Simulation summary

## Al1 In1 Ti3 Zn1 (I4/mmm, no. 139)
SevenNet-l3i5 (machine-learned potential) results
modulus of rigidity (Hill average): 34.43 GPa
E$_{VRH}$: 93.93 GPa
Γ-point frequency of the computational cell's topmost phonon branch: 256.6 1/cm
mixing energy relative to Ti$_3$ZnAl$_2$ and Ti$_3$ZnIn$_2$ in the P4/mmm structure: 7.614 meV atom⁻¹
ν$_H$: 0.364
longitudinal wave velocity of the polycrystalline aggregate: 5.305 km s⁻¹

## As4 Rh5 Sr2 (Fmmm, no. 69)
r2SCAN results
Re ε$_r$ at 633 nm wavelength: -0.49
imaginary part of the dielectric function at 633 nm: 14

## CaSnO3 (C2/c)
r2SCAN results
band gap pressure coefficient: 65.5 meV/GPa
theoretical ∂E$_g$/∂(ln V): -10.9 eV
theoretical a$_V$ (lowest direct gap): -9.73 eV
bulk modulus B: 166 GPa
measured: CaSnO3 (GdFeO3-type perovskite, Pnma): bulk modulus 163 GPa (isothermal, from high-pressure compression)

## Gd1 Na1 O8 S2 (P2$_1$/m, no. 11)
r2SCAN results
sodium electric field gradient (V$_{zz}$): -1.07 ×10²¹ V/m²
quadrupole asymmetry parameter for sodium: 0.87
magnitude of the Na quadrupole coupling constant: 2.69 MHz
highest NQR transition frequency for Na: 1.50 MHz
gadolinium electric field gradient (V$_{zz}$): 10.2 ×10²¹ V/m²
quadrupole asymmetry parameter for gadolinium: 0.59

## O2 Rb2 Se2 U1 (C2/m, no. 12)
r²SCAN+rVV10 results
energy above the ground-state hull: 0.0 meV atom⁻¹
cohesive energy (E$_{coh}$): 4.93 eV/atom
crystal density: 5.40 g/cm³
ΔH$_f$ (incl. SOC): -2.270 eV/atom

## Au1 Ga7 Sr2 (P-4m2, no. 115)
r2SCAN results
width of the hyperbolic region: 0.00 eV
mean imaginary dielectric constant ε₂ due to interband transitions at wavelengths of 800 to 2500 nm: 26

## Co1 Cs1 F3 (P6$_3$/mmc, no. 194)
r2SCAN results
net spin moment: 0.60 μ_B/atom

## Zr(0001) on top of Cu(111)
r²SCAN+rVV10 results
interface separation energy: 3.69 J/m²
d$_{min}$ (film–substrate): 2.54 Å
Φ(Zr) − Φ(Cu): -0.637 eV

## Ba1 Cu1 Zn1 (P6$_3$/mmc, no. 194)
r2SCAN results
absorptive part of the interband relative permittivity at 0.5 eV: 34
absorptive part of the interband relative permittivity at 0.75 eV: 33
absorptive part of the interband relative permittivity at 1 eV: 39
absorptive part of the interband relative permittivity at 1.25 eV: 29
absorptive part of the interband relative permittivity at 1.5 eV: 15
absorptive part of the interband relative permittivity at 2 eV: 9.1

## Al$_2$O$_3$ (aluminum oxide) (Pnnm, no. 58)
HSE06 results
theoretical band gap: 5.22 eV
measured: Al2O3 (α, R-3c): band gap 8.8 eV (direct)

## C$_{18}$H$_{10}$Cl$_2$O$_2$S$_2$ (P-1, no. 2)
HSE06+D3 results
theoretical band gap: 2.07 eV
measured: optical gap 2.08 eV (295 K, optical spectroscopy)

## Be1 Se2 Zn1 (I-42d, no. 122), H$_{\mathrm{i}}$
DD-RSH-CAM results
(+1/−1) CTL above the VBM: 2.01 eV
(+1/−1) CTL below the CBM: 2.04 eV